{"compound": "B4PAsSb2", "space_group": "Amm2", "method": "r²SCAN", "formation energy [eV atom⁻¹]": 0.1}
{"compound": "RbZn4(BO3)3", "space_group": "P2/c", "system": "substitutional Be on the B site, 2f position, fractional coordinates 0.5, 0.65, 0.25, optimal growth conditions for forming this defect", "method": "r²SCAN with HSE06 band edges", "remark": "further charges may be stable", "E_form (E_F at midgap) [eV]": 1.15}
{"compound": "Tl2Cu2Hf3Se8", "space_group": "C2/m", "system": "neutral Hf vacancy defect, under hafnium-rich conditions", "method": "r²SCAN+rVV10", "formation enthalpy [eV]": 5.4}
{"compound": "ilmenite-type CaSnO3", "system": "substitutional Au on the Sn site, x_Au = 12.5%", "experiment": "undoped CaSnO3 (R-3): band gap 4.4 eV (powder, optical absorption)", "method": "HSE06", "calculated widest band gap in the vicinity of the Fermi level [eV]": 2.126, "calculated highest occupied to lowest unoccupied eigenvalue gap [eV]": 2.126, "net magnetic moment of the simulation cell (spin only) [Bohr magnetons]": 1, "maximum local spin moment [Bohr magnetons]": 0.369}